Calculated properties

1. Eu<sub>2</sub>ISb (R-3m, no. 166): DFT-r2SCAN largest site-resolved magnetic moment 6.93 Bohr magnetons, saturation magnetic polarisation J<sub>s</sub> 0.00 T, energy by which FM order is favored over the best competing order -4 meV per magnetic atom
2. NbNi<sub>2</sub>O<sub>6</sub>Sc (P-1, no. 2): r2SCAN+U largest site-resolved magnetic moment 1.67 Bohr magnetons, saturation magnetic polarisation J<sub>s</sub> 0.00 T, energy by which FM order is favored over the best competing order -83 meV per magnetic atom
3. Cu<sub>5</sub>Li<sub>7</sub>Mn<sub>12</sub>O<sub>32</sub> (P1, no. 1): r2SCAN+U largest site-resolved magnetic moment 2.74 Bohr magnetons, saturation magnetic polarisation J<sub>s</sub> 0.67 T, energy by which FM order is favored over the best competing order -20 meV per magnetic atom
4. Fe<sub>2</sub>MnSi (F-43m, no. 216): DFT-r2SCAN largest site-resolved magnetic moment 3.12 Bohr magnetons, saturation magnetic polarisation J<sub>s</sub> 1.97 T, absolute spin polarisation at the Fermi level 41 %, energy by which FM order is favored over the best competing order 14 meV per magnetic atom [measured: Fe2MnSi (Fm-3m): saturation moment per atom = 0.65 μB (magnetization)]
5. K<sub>3</sub>Mg<sub>2</sub>Mn<sub>4</sub>P<sub>9</sub>Zn<sub>6</sub> (Cm, no. 8): DFT-r2SCAN largest site-resolved magnetic moment 3.96 Bohr magnetons, saturation magnetic polarisation J<sub>s</sub> 0.00 T, energy by which FM order is favored over the best competing order -174.1 meV per magnetic atom
6. MoO<sub>6</sub>Ta<sub>2</sub> (P-31m, no. 162): r2SCAN+U largest site-resolved magnetic moment 1.86 Bohr magnetons, saturation magnetic polarisation J<sub>s</sub> 0.00 T, energy by which FM order is favored over the best competing order -33 meV per magnetic atom
7. AlMo3O6 (P1): DFT-r2SCAN largest site-resolved magnetic moment 0.50 Bohr magnetons, saturation magnetic polarisation J<sub>s</sub> 0.00 T
8. RbLiFe2O4 (P21/c): r2SCAN+U largest site-resolved magnetic moment 3.70 Bohr magnetons, saturation magnetic polarisation J<sub>s</sub> 0.00 T, energy by which FM order is favored over the best competing order -274 meV per magnetic atom
9. Bi<sub>8</sub>In<sub>4</sub>Nb<sub>3</sub>O<sub>28</sub>Re (P1, no. 1): DFT-r2SCAN (remark: the magnetic order is undecided) largest site-resolved magnetic moment 0.78 Bohr magnetons, saturation magnetic polarisation J<sub>s</sub> 0.04 T, energy by which FM order is favored over the best competing order 0.0 meV per magnetic atom
10. CrO<sub>7</sub>TaTb<sub>2</sub> (P4<sub>1</sub>22, no. 91): r2SCAN+U (remark: 4f moments left out; the magnetic order is undecided) largest site-resolved magnetic moment 2.44 Bohr magnetons, saturation magnetic polarisation J<sub>s</sub> 0.26 T, energy by which FM order is favored over the best competing order -1 meV per magnetic atom
11. Ir<sub>5</sub>Mn (P2/m, no. 10): DFT-r2SCAN largest site-resolved magnetic moment 3.55 Bohr magnetons, saturation magnetic polarisation J<sub>s</sub> 0.00 T, absolute spin polarisation at the Fermi level 0.00 %, energy by which FM order is favored over the best competing order -148 meV per magnetic atom
12. Ni<sub>4</sub>O<sub>8</sub>Sr (R-3m, no. 166): r2SCANh largest site-resolved magnetic moment 1.69 Bohr magnetons, saturation magnetic polarisation J<sub>s</sub> 0.00 T, energy by which FM order is favored over the best competing order -4 meV per magnetic atom
13. tetragonal nickel rhodite: DFT-r2SCAN largest site-resolved magnetic moment 1.52 Bohr magnetons, saturation magnetic polarisation J<sub>s</sub> 0.00 T, energy by which FM order is favored over the best competing order -9 meV per magnetic atom
14. MnFe4N5 (Imm2): DFT-r2SCAN largest site-resolved magnetic moment 3.15 Bohr magnetons, saturation magnetic polarisation J<sub>s</sub> 0.00 T, absolute spin polarisation at the Fermi level 0.00 %, energy by which FM order is favored over the best competing order -227.8 meV per magnetic atom
15. As<sub>16</sub>CoIn<sub>7</sub>Mg<sub>4</sub>Sn<sub>4</sub> (I-4, no. 82): r2SCAN+rVV10 largest site-resolved magnetic moment 1.98 Bohr magnetons, saturation magnetic polarisation J<sub>s</sub> 0.03 T, absolute spin polarisation at the Fermi level 96 %, energy by which FM order is favored over the best competing order 19 meV per magnetic atom
16. CoMoN<sub>3</sub>Sr (P2<sub>1</sub>/c, no. 14): r2SCAN+rVV10 largest site-resolved magnetic moment 1.54 Bohr magnetons, saturation magnetic polarisation J<sub>s</sub> 0.00 T
17. FeS<sub>4</sub>V<sub>2</sub> (C2/m, no. 12): DFT-r2SCAN largest site-resolved magnetic moment 3.34 Bohr magnetons, saturation magnetic polarisation J<sub>s</sub> 0.00 T, absolute spin polarisation at the Fermi level 100 %, energy by which FM order is favored over the best competing order -53 meV per magnetic atom
18. Mn7C3 (P63mc): DFT-r2SCAN largest site-resolved magnetic moment 3.01 Bohr magnetons, saturation magnetic polarisation J<sub>s</sub> 0.00 T, absolute spin polarisation at the Fermi level 0.00 %, energy by which FM order is favored over the best competing order -141.5 meV per magnetic atom
19. Lu<sub>3</sub>Ni<sub>2</sub>Zr<sub>3</sub> (Amm2, no. 38): DFT-r2SCAN largest site-resolved magnetic moment 0.14 Bohr magnetons, saturation magnetic polarisation J<sub>s</sub> 0.10 T, absolute spin polarisation at the Fermi level 4 %, energy by which FM order is favored over the best competing order 10.4 meV per magnetic atom
20. α-copper molybdate: r2SCAN+U (remark: the magnetic order is undecided) largest site-resolved magnetic moment 0.75 Bohr magnetons, saturation magnetic polarisation J<sub>s</sub> 0.04 T, energy by which FM order is favored over the best competing order -1 meV per magnetic atom
21. Mn<sub>2</sub>MoO<sub>6</sub> (Cm, no. 8): r2SCAN+U largest site-resolved magnetic moment 3.32 Bohr magnetons, saturation magnetic polarisation J<sub>s</sub> 0.77 T, energy by which FM order is favored over the best competing order 13 meV per magnetic atom
22. InCo2Tb2 (Cmmm): DFT-r2SCAN (remark: 4f moments left out) largest site-resolved magnetic moment 1.53 Bohr magnetons, saturation magnetic polarisation J<sub>s</sub> 0.00 T, absolute spin polarisation at the Fermi level 0.00 %, energy by which FM order is favored over the best competing order -30 meV per magnetic atom
23. CaNdMnTiO6 (Pc): DFT-r2SCAN (remark: 4f moments left out) largest site-resolved magnetic moment 3.20 Bohr magnetons, saturation magnetic polarisation J<sub>s</sub> 0.00 T, energy by which FM order is favored over the best competing order -3 meV per magnetic atom
24. MoN<sub>4</sub>Sc<sub>3</sub> (P2/c, no. 13): DFT-HSE06 largest site-resolved magnetic moment 1.16 Bohr magnetons, saturation magnetic polarisation J<sub>s</sub> 0.00 T
25. InLaNiO<sub>6</sub>Ru (P-1, no. 2): r2SCAN+U largest site-resolved magnetic moment 1.68 Bohr magnetons, saturation magnetic polarisation J<sub>s</sub> 0.00 T, energy by which FM order is favored over the best competing order -12.1 meV per magnetic atom
26. Bi<sub>6</sub>IrO<sub>12</sub> (R-3, no. 148): DFT-r2SCAN (remark: the magnetic order is undecided) largest site-resolved magnetic moment 1.01 Bohr magnetons, saturation magnetic polarisation J<sub>s</sub> 0.00 T
27. Mn<sub>6</sub>Po<sub>4</sub>Si (I4/mmm, no. 139): r2SCAN+rVV10 largest site-resolved magnetic moment 4.21 Bohr magnetons, saturation magnetic polarisation J<sub>s</sub> 0.00 T, energy by which FM order is favored over the best competing order -327 meV per magnetic atom
28. CoGaMn (I4mm, no. 107): DFT-r2SCAN largest site-resolved magnetic moment 3.54 Bohr magnetons, saturation magnetic polarisation J<sub>s</sub> 1.52 T, absolute spin polarisation at the Fermi level 100 %, energy by which FM order is favored over the best competing order 53 meV per magnetic atom
29. orthorhombic CsFeO<sub>2</sub>: r2SCAN+U largest site-resolved magnetic moment 3.67 Bohr magnetons, saturation magnetic polarisation J<sub>s</sub> 0.00 T, energy by which FM order is favored over the best competing order -344 meV per magnetic atom [measured: ordered moment = 3.9 μB (for Fe, neutron powder diffraction)]
30. Cu<sub>8</sub>O<sub>32</sub>V<sub>7</sub>W (P1, no. 1): r2SCAN+U+rVV10 (remark: the magnetic order is undecided) largest site-resolved magnetic moment 0.68 Bohr magnetons, saturation magnetic polarisation J<sub>s</sub> 0.02 T, energy by which FM order is favored over the best competing order 0.0 meV per magnetic atom
31. FeGa<sub>4</sub>LaZn<sub>2</sub> (P-4m2, no. 115): DFT-PBEsol largest site-resolved magnetic moment 2.01 Bohr magnetons, saturation magnetic polarisation J<sub>s</sub> 0.00 T, absolute spin polarisation at the Fermi level 0.00 %, energy by which FM order is favored over the best competing order -46 meV per magnetic atom
32. zinc-blende vanadium nitride: DFT-r2SCAN largest site-resolved magnetic moment 0.99 Bohr magnetons, saturation magnetic polarisation J<sub>s</sub> 0.00 T, absolute spin polarisation at the Fermi level 0.00 %, energy by which FM order is favored over the best competing order -9 meV per magnetic atom